HSEsol gives LiOH (anhydrous lithium hydroxide) (P4/nmm) a lattice constant a of 3.487 Å and a lattice constant c of 4.331 Å. Experiment gives it a = 3.56 Å (PbO type).
DFT-HSE06 predicts that Cd5MgSe4Te2 (P3m1) ([11-20] axis strained uniaxially by +1.6%) has a lattice constant a of 4.422 Å, a lattice constant c of 21.54 Å, a density of 5.210 g/cm³, a mean distance to the nearest neighbour of 2.682 Å, a shortest distance from Se to its first shell of neighbours of 2.577 Å and a longest distance from Se to its first shell of neighbours of 2.698 Å.
DFT-r2SCAN gives ordered Sn0.8Ge0.1Si0.1 (I-4) a lattice constant a of 10.06 Å, a lattice constant c of 6.372 Å, a density of 5.413 g/cm³ and a mean distance to the nearest neighbour of 2.638 Å.
DFT-r2SCAN gives CoPt3Al4 (R3) (under 4.5 GPa pressure) a lattice constant a of 6.770 Å, a lattice constant c of 8.234 Å, a density of 11.46 g/cm³, a mean distance to the nearest neighbour of 2.474 Å, a shortest distance from Pt to its first shell of neighbours of 2.488 Å and a longest distance from Pt to its first shell of neighbours of 2.971 Å.
DFT-r2SCAN gives PbSc2RuO6 (R3) a lattice constant a of 5.479 Å, a lattice constant c of 14.63 Å, a density of 6.473 g/cm³, a mean distance to the nearest neighbour of 2.062 Å, a shortest distance from Pb to its first shell of neighbours of 2.370 Å and a longest distance from Pb to its first shell of neighbours of 2.370 Å.
DFT-r2SCAN gives Mg2Be2ZnTe5 (R3m) (under 2 GPa pressure) a lattice constant a of 3.947 Å, a lattice constant c of 49.48 Å, a density of 5.746 g/cm³, a mean distance to the nearest neighbour of 2.765 Å, a shortest distance from Mg to its first shell of neighbours of 2.885 Å and a longest distance from Mg to its first shell of neighbours of 2.933 Å.
DFT-r2SCAN predicts that an As-for-P substitution in chalcopyrite magnesium germanium diphosphide (1 in every 16 substituted) has a lattice constant a of 5.780 Å, a lattice constant c of 10.63 Å, a mean distance from the doped site to its 4 nearest neighbours of 2.504 Å and a change in volume per atom of 0.685 %.
DFT-r2SCAN predicts that PtAg (R-3m) has a lattice constant a of 2.798 Å, a lattice constant c of 28.43 Å, a density of 15.66 g/cm³, a mean distance to the nearest neighbour of 2.798 Å, a shortest distance from Pt to its first shell of neighbours of 2.798 Å and a longest distance from Pt to its first shell of neighbours of 2.859 Å.
r²SCAN+rVV10 predicts that an Au-for-In substitution (site 2 of 2) in gamma-indium(II) selenide (1 in every 14 substituted) has a lattice constant a of 4.051 Å, a lattice constant c of 24.77 Å, a mean distance from the doped site to its 4 nearest neighbours of 2.576 Å and a change in volume per atom of -0.673 %.
DFT-r2SCAN predicts that PdAuSn (I4mm) has a lattice constant a of 3.613 Å and a lattice constant c of 8.415 Å.
optB88-vdW predicts that SrGe2 (P-3m1) has a lattice constant a of 4.162 Å and a lattice constant c of 5.133 Å. Experimentally, it has a = 4.104, c = 5.165 Å (experimental value quoted from Evers et al.).
DFT-r2SCAN predicts that BaMg2Au2 (I4/mmm) has a lattice constant a of 4.461 Å, a lattice constant c of 12.66 Å, a density of 7.645 g/cm³, a mean distance to the nearest neighbour of 2.913 Å, a shortest distance from Au to its first shell of neighbours of 2.765 Å and a longest distance from Au to its first shell of neighbours of 3.060 Å.
DFT-PBEsol gives Hf substituting for Ti (site 3 of 3) in Ti5CrN6 (C2/m) (1 in 15) (remark: not the ground state) a lattice constant a of 5.154 Å, a lattice constant b of 8.926 Å, a lattice constant c of 5.144 Å, a mean distance from the doped site to its 6 nearest neighbours of 2.149 Å and a change in volume per atom of 1.555 %.
DFT-r2SCAN gives a H-for-F substitution in K2TlGaF6 (R-3) (1 in every 18 substituted) a lattice constant a of 6.327 Å, a lattice constant c of 14.58 Å, a mean distance from the doped site to its nearest neighbour of 1.606 Å and a change in volume per atom of -2.005 %.
DFT-r2SCAN predicts that V9MoW (Cm) (at 3 GPa) has a lattice constant a of 12.43 Å, a lattice constant b of 4.270 Å, a lattice constant c of 6.494 Å, a density of 8.227 g/cm³, a mean distance to the nearest neighbour of 2.543 Å and a shortest distance from W to its first shell of neighbours of 2.534 Å.
DFT-PBEsol predicts that Na2MnSiSe4 (P-4) has a lattice constant a of 6.766 Å, a lattice constant c of 8.879 Å, a density of 3.635 g/cm³, a mean distance to the nearest neighbour of 2.476 Å, a shortest distance from Se to its first shell of neighbours of 2.288 Å and a longest distance from Se to its first shell of neighbours of 2.472 Å.
DFT-r2SCAN predicts that RaTiO3 (Pm-3m) has a lattice constant a of 4.050 Å, a density of 8.044 g/cm³, a mean distance to the nearest neighbour of 2.193 Å and a mean distance from Ti to its 6 nearest neighbours of 2.025 Å.
DFT-r2SCAN gives ordered InAs0.2Sb0.8 (I-4) a lattice constant a of 10.22 Å, a lattice constant c of 6.473 Å, a density of 5.578 g/cm³ and a mean distance to the nearest neighbour of 2.749 Å.
MS2 gives cubic antiperovskite MgNi3C a lattice constant a of 3.781 Å. In experiments on it, a = 3.812 Å (cubic anti-perovskite).
DFT-r2SCAN predicts that an Al-for-Ga substitution in Co7Ga (Fm-3m) (1 in every 4 substituted) has a lattice constant a of 7.095 Å, a mean distance from the doped site to its 12 nearest neighbours of 2.507 Å and a change in volume per atom of -0.181 %.
r²SCAN+D3(BJ) predicts that 1T-NbS2 (P-3m1) (at 1 GPa) has a lattice constant a of 3.357 Å, a lattice constant c of 5.793 Å, a density of 4.613 g/cm³, a mean distance to the nearest neighbour of 2.468 Å, a shortest distance from S to its first shell of neighbours of 2.468 Å and a longest distance from S to its first shell of neighbours of 2.468 Å. Measurements on NbS2 (P-3m1) find a = 3.42, c = 5.938 Å (film, 293 K, synchrotron powder XRD). Measurements on NbS2 (phase not stated) at ambient pressure find a density of 4.4 g/cm³.
DFT-r2SCAN gives an In-for-Al substitution (site 4 of 5) in GaAl5P3Sb3 (Pm) (1 in every 20 substituted) a lattice constant a of 5.816 Å, a lattice constant b of 4.121 Å, a lattice constant c of 12.38 Å, a mean distance from the doped site to its 4 nearest neighbours of 2.673 Å and a change in volume per atom of 0.829 %.
DFT-r2SCAN predicts that YLu2Sc3Pd6 (Immm) has a lattice constant a of 4.772 Å, a lattice constant b of 6.736 Å, a lattice constant c of 14.32 Å, a density of 8.745 g/cm³, a mean distance to the nearest neighbour of 2.886 Å and a shortest distance from Y to its first shell of neighbours of 2.948 Å.
DFT-HSE06 gives CaF2 (calcium difluoride) (Fm-3m) ([111] axis strained uniaxially by +0.5%) a lattice constant a of 5.471 Å, a density of 3.167 g/cm³, a mean distance to the nearest neighbour of 2.366 Å, a shortest distance from Ca to its first shell of neighbours of 2.366 Å, a longest distance from Ca to its first shell of neighbours of 2.377 Å and a mean transverse strain of -0.162 %. In experiments on unstrained CaF2 (Fm-3m), the density is 3.18 g/cm³ (natural). In experiments on unstrained CaF2 (fluorite, Fm-3m), a = 5.46 Å (298 K).